Cu3 Rh8 Sn4 Ti1 (Pm-3m), element: Sn; r²SCAN, harmonic; r2SCAN ratio of the top to the bottom of the first phonon gap (1 if gapless) 1; zero-point energy (ZPE) calculated with r2SCAN 29.0 meV per atom; vibrational contribution to the entropy at 298 K using the r²SCAN functional 547 J/(mol K); mean vibration frequency of tin atoms with the r²SCAN meta-GGA 159 1/cm; average force constant of the Sn atoms from the r2SCAN meta-GGA 199 N/m; single-axis r.m.s. atomic displacement √⟨u²⟩ of Sn at T = 0 K (r2SCAN meta-GGA) 0.0329 Å
Cd1 Cl2 O1 Pb1 (C2/m), element: Pb; PBEsol, harmonic; upper bound over lower bound of the lowest phononic bandgap from DFT-PBEsol (taken as 1 without a gap) 1.08; E_ZPE from PBEsol phonons 30.8 meV per atom; harmonic lattice entropy at 298 K from PBEsol phonons 190.5 J/(mol K); vibrational heat capacity at 298 K from PBEsol harmonic phonon calculations 116.0 J/(mol K); average Pb vibrational frequency (PBEsol) 78 1/cm; one-dimensional root mean square displacement of lead atoms at 298 K (PBEsol) 0.129 Å
Be1 H2 Rh2 (I4/mmm), element: H; PBEsol, harmonic, at constant volume; vibrational heat capacity at 298 K from PBEsol harmonic phonon calculations 91.0 J/(mol K)
AlB2-type tantalum diboride (TaB2); PET-OMAD-S (machine-learned potential); lowest optical phonon frequency at Γ (imaginary shown as negative) 388.7 1/cm; direction-averaged CLTE at room temperature 7.555 ×10⁻⁶ K⁻¹; CTE perpendicular to c at room temperature -3.173 ×10⁻⁶ K⁻¹; linear thermal expansion coefficient parallel to the c axis at room temperature 29.01 ×10⁻⁶ K⁻¹; overall Grueneisen parameter (T = 300 K) 1.965; heat capacity C_p at room temperature 50.91 J/(mol K); vs measured: linear thermal expansion coefficient 8.2 10⁻⁶/K (300 to 1300 K), linear thermal expansion coefficient 5.85 10⁻⁶/K (polycrystal, in the basal plane, 298 to 1023 K, high-temperature X-ray diffraction), linear thermal expansion coefficient 7.14 10⁻⁶/K (along c, 300 to 1000 K, X-ray diffraction), heat capacity 48.12 J/(mol K) (298.15 K)
Al2 As3 Ga1 (P3m1); DFT (PBEsol); lowest optical phonon frequency at Γ (imaginary shown as negative) 60.13 1/cm; direction-averaged CLTE at room temperature 4.383 ×10⁻⁶ K⁻¹; CTE perpendicular to c at room temperature 4.330 ×10⁻⁶ K⁻¹; linear thermal expansion coefficient parallel to the c axis at room temperature 4.490 ×10⁻⁶ K⁻¹; overall Grueneisen parameter (T = 300 K) 0.574; heat capacity C_p at room temperature 135.12 J/(mol K)
β-iron monoboride; PBEsol+DMFT at 600 K with a fixed double counting, paramagnetic; DMFT gap in the paramagnetic phase 0.0 eV; mass enhancement m*/m from DFT+DMFT 2.4; DMFT Sommerfeld coefficient per mole of formula units 21.8 mJ/(mol K²); equal-time local moment from DMFT 1.92 μB; long-time local moment from DMFT 0.9 μB; vs measured: band gap 0 eV (a metal, no gap), Sommerfeld coefficient 10.33 mJ/(mol K²)
potassium metatantalate (KTaO3) (Pm-3m); DFT (PBEsol); direction-averaged CLTE at room temperature 6.321 ×10⁻⁶ K⁻¹; overall Grueneisen parameter (T = 300 K) 1.467; heat capacity C_p at room temperature 101.65 J/(mol K); third-law entropy at 298.15 K 108.45 J/(mol K); vs measured: linear thermal expansion coefficient 6.8 10⁻⁶/K (single crystal), Grüneisen parameter 1.4 (cubic perovskite, 298 K), heat capacity 100 J/(mol K) (powder, 303.15 K, differential scanning calorimetry)
lanthanum polyphosphate (LaP3O9) (P21/c); a learned potential, harmonic, at constant volume, on a structure that the potential relaxed and DFT didn't; harmonic heat capacity at 298 K by a learned potential 203 J/(mol K)
sodium aluminum hexafluoride (Na3AlF6) (P21/c); PET-MAD, by thermodynamic integration; melting point predicted by a universal machine-learning interatomic potential 1335 K; uMLIP-predicted latent heat of melting 117 kJ/mol; volume change on melting (universal potential) 21.4 %; vs measured: melting point 1000 °C
strontiofluorite (strontium difluoride) (SrF2), 12 GPa; DFT (PBEsol); lowest optical phonon frequency at Γ (imaginary shown as negative) 285.0 1/cm; direction-averaged CLTE at room temperature 9.121 ×10⁻⁶ K⁻¹; overall Grueneisen parameter (T = 300 K) 1.344; heat capacity C_p at room temperature 65.70 J/(mol K); third-law entropy at 298.15 K 70.20 J/(mol K); vs measured: SrF2 (CaF2 structure, Fm-3m) at ambient pressure: linear thermal expansion coefficient 18.04 10⁻⁶/K (298 K, X-ray camera); SrF2 (Fm-3m) at ambient pressure: Grüneisen parameter 1.65 (high-temperature value, thermal expansion), heat capacity 69.9 J/(mol K) (295 K), standard entropy 82.13 J/(mol K) (298 K)
F2 K1 Na1 (Fd-3m), element: K; PBEsol, harmonic; upper bound over lower bound of the lowest phononic bandgap from DFT-PBEsol (taken as 1 without a gap) 1; E_ZPE from PBEsol phonons 33.9 meV per atom; harmonic lattice entropy at 298 K from PBEsol phonons 122.4 J/(mol K); vibrational heat capacity at 298 K from PBEsol harmonic phonon calculations 93.2 J/(mol K); average K vibrational frequency (PBEsol) 151 1/cm; one-dimensional root mean square displacement of potassium atoms at 298 K (PBEsol) 0.119 Å
cubic tantalum(IV) carbide (TaC), 4 GPa; PET-OMAD-S (machine-learned potential); direction-averaged CLTE at room temperature 6.183 ×10⁻⁶ K⁻¹; overall Grueneisen parameter (T = 300 K) 2.146; heat capacity C_p at room temperature 36.86 J/(mol K); third-law entropy at 298.15 K 46.36 J/(mol K); vs measured: TaC (Fm-3m) at ambient pressure: linear thermal expansion coefficient 6.3 10⁻⁶/K (mean); TaC (NaCl type, Fm-3m) at ambient pressure: standard entropy 10.13 cal/(mol K) (298 K); TaC (cubic, Fm-3m) at ambient pressure: heat capacity 36.6 J/(mol K)
Cu1 Ir1 (P-6m2); DFT (PBEsol); lowest optical phonon frequency at Γ (imaginary shown as negative) 106.2 1/cm; direction-averaged CLTE at room temperature 8.943 ×10⁻⁶ K⁻¹; CTE perpendicular to c at room temperature 6.977 ×10⁻⁶ K⁻¹; linear thermal expansion coefficient parallel to the c axis at room temperature 12.87 ×10⁻⁶ K⁻¹; overall Grueneisen parameter (T = 300 K) 2.267; heat capacity C_p at room temperature 50.08 J/(mol K)
antifluorite disodium selenide (Na2Se), temperature: 300; self-consistent phonons (a learned potential corrected by r²SCAN, on DFT's structure as the potential relaxed it when warm); vibrational free energy F_vib at room temperature (SCPH, r²SCAN-corrected ML potential) -31.9 meV per atom; lattice vibrational entropy at room temperature (SCPH, ML force field corrected to r2SCAN) 109.2 J/(mol K); dynamical stabilization temperature (SCPH, r2SCAN-corrected potential) 0.0 K
CsCl-type YTl (Pm-3m); DFT-LDA; direction-averaged CLTE at room temperature 15.26 ×10⁻⁶ K⁻¹; overall Grueneisen parameter (T = 300 K) 1.944; heat capacity C_p at room temperature 51.14 J/(mol K); third-law entropy at 298.15 K 97.38 J/(mol K)
titanium(II) oxide (TiO) (P63/mmc); DFT (PBEsol); third-law entropy at 298.15 K 32.82 J/(mol K); vs measured: TiO (phase not stated): standard entropy 8.31 cal/(mol K) (298 K, low-temperature calorimetry)
As2 B3 Sb1 (Imm2); DFT (PBEsol); direction-averaged CLTE at room temperature 4.186 ×10⁻⁶ K⁻¹; overall Grueneisen parameter (T = 300 K) 0.812; heat capacity C_p at room temperature 106.68 J/(mol K); third-law entropy at 298.15 K 104.34 J/(mol K)
Ga3 Ge1 Zr5 (P63/mcm); PET-OMAD, by thermodynamic integration; melting point predicted by a universal machine-learning interatomic potential 1641 K; uMLIP-predicted latent heat of melting 154.8 kJ/mol; volume change on melting (universal potential) 2.5 %
Ba(OH)2·H2O (Pm); PBEsol, quasi-harmonic to first order, at constant pressure, with the electrons' part, if any; PBEsol specific heat at constant pressure at room temperature 109.6 J/(mol K)
tetra-auricupride (AuCu), 12 GPa; DFT (PBEsol); lowest optical phonon frequency at Γ (imaginary shown as negative) 177.8 1/cm; direction-averaged CLTE at room temperature 9.565 ×10⁻⁶ K⁻¹; overall Grueneisen parameter (T = 300 K) 2.238; heat capacity C_p at room temperature 48.94 J/(mol K); third-law entropy at 298.15 K 73.64 J/(mol K); vs measured: Cu0.5Au0.5 (alloy, Fm-3m) at ambient pressure: heat capacity 24.66 J/(mol K) (298.15 K, isothermal calorimetry), standard entropy 41.36 J/(mol K) (298.15 K, calorimetry 20-298 K); AuCu (ordered, face-centred tetragonal, P4/mmm) at ambient pressure: linear thermal expansion coefficient 13.3 10⁻⁶/K (293 K)
cubic ruthenium diselenide (RuSe2), 3 GPa; PET-OMAD-S (machine-learned potential); lowest optical phonon frequency at Γ (imaginary shown as negative) 134.2 1/cm; direction-averaged CLTE at room temperature 7.375 ×10⁻⁶ K⁻¹; overall Grueneisen parameter (T = 300 K) 1.591; heat capacity C_p at room temperature 69.03 J/(mol K); third-law entropy at 298.15 K 79.68 J/(mol K); vs measured: RuSe2 (Pa-3) at ambient pressure: linear thermal expansion coefficient 8.87 10⁻⁶/K (powder, 298 K, X-ray diffraction), heat capacity 69.9 J/(mol K) (298.15 K, adiabatic calorimetry); RuSe2 (pyrite type, Pa-3) at ambient pressure: standard entropy 81.6 J/(mol K) (298 K)
P12 Ru4 Y1 (Im-3); PBEsol, quasi-harmonic to first order, at constant pressure, with the electrons' part, if any; PBEsol specific heat at constant pressure at room temperature 364 J/(mol K)
Ca4 Ge3 N8 Ti1 (P-4); r²SCAN, quasi-harmonic to first order, at constant pressure, with the electrons' part, if any; r2SCAN isobaric heat capacity at room temperature 301 J/(mol K)
As1 Ni1 Se1 (P213); PET-OMAD-S (machine-learned potential); lowest optical phonon frequency at Γ (imaginary shown as negative) 96.59 1/cm; direction-averaged CLTE at room temperature 12.27 ×10⁻⁶ K⁻¹; overall Grueneisen parameter (T = 300 K) 1.710; heat capacity C_p at room temperature 71.49 J/(mol K); third-law entropy at 298.15 K 93.81 J/(mol K)
LuAu2 (I4/mmm); a learned potential, harmonic, on a structure that the potential relaxed and DFT didn't; upper edge divided by lower edge of the lowest-frequency gap in the phonon spectrum computed with a machine-learning force field (1 without a gap) 1; vibrational zero-point energy calculated with a machine learning force field 17.7 meV per atom; vibrational entropy at 298 K from a machine-learning potential 138.3 J/(mol K)
B1 In2 Tm6 (Fm-3m); PBEsol, harmonic; upper bound over lower bound of the lowest phononic bandgap from DFT-PBEsol (taken as 1 without a gap) 1.05; E_ZPE from PBEsol phonons 25.5 meV per atom; harmonic lattice entropy at 298 K from PBEsol phonons 387.9 J/(mol K); vibrational heat capacity at 298 K from PBEsol harmonic phonon calculations 211.5 J/(mol K)
K2S (Fm-3m); PET-OMAD-S (machine-learned potential); direction-averaged CLTE at room temperature 31.83 ×10⁻⁶ K⁻¹; overall Grueneisen parameter (T = 300 K) 1.551; heat capacity C_p at room temperature 75.63 J/(mol K); third-law entropy at 298.15 K 118.98 J/(mol K); vs measured: heat capacity 74.68 J/(mol K) (298.15 K)
Pb1 S2 Y1 (P4/mmm); PET-OMAD-S (machine-learned potential); direction-averaged CLTE at room temperature 14.76 ×10⁻⁶ K⁻¹; overall Grueneisen parameter (T = 300 K) 1.939; heat capacity C_p at room temperature 97.40 J/(mol K); third-law entropy at 298.15 K 151.36 J/(mol K)
Zr7Sn (P-6m2); a learned potential, quasi-harmonic to first order, at constant pressure, on a structure that the potential relaxed and DFT didn't; constant-pressure heat capacity at room temperature from a machine-learning potential 194.4 J/(mol K)
Al4 As3 N1 (P-43m); PET-OMAD-S (machine-learned potential); direction-averaged CLTE at room temperature 3.569 ×10⁻⁶ K⁻¹; overall Grueneisen parameter (T = 300 K) 0.516; heat capacity C_p at room temperature 169.12 J/(mol K); third-law entropy at 298.15 K 194.48 J/(mol K)
Ga1 Na1 Te2 (I4/mcm), element: Na; PBEsol, harmonic, at constant volume; vibrational heat capacity at 298 K from PBEsol harmonic phonon calculations 96.8 J/(mol K)
Ti2SnB (R-3m); r²SCAN, harmonic, at constant volume; r²SCAN-calculated harmonic lattice heat capacity C_v at 298 K 81.2 J/(mol K)